Computed values

GaHf2GeTe2 [#115]; r²SCAN; mean atomic volume: 21.3 Å3/atom
SrCN2 (strontium carbodiimide) [#140]; r²SCAN; mean atomic volume: 14.0 Å3/atom [expt.: SrCN2 (R-3m): volume = 17.12 Å³/atom (293 K, diffraction)]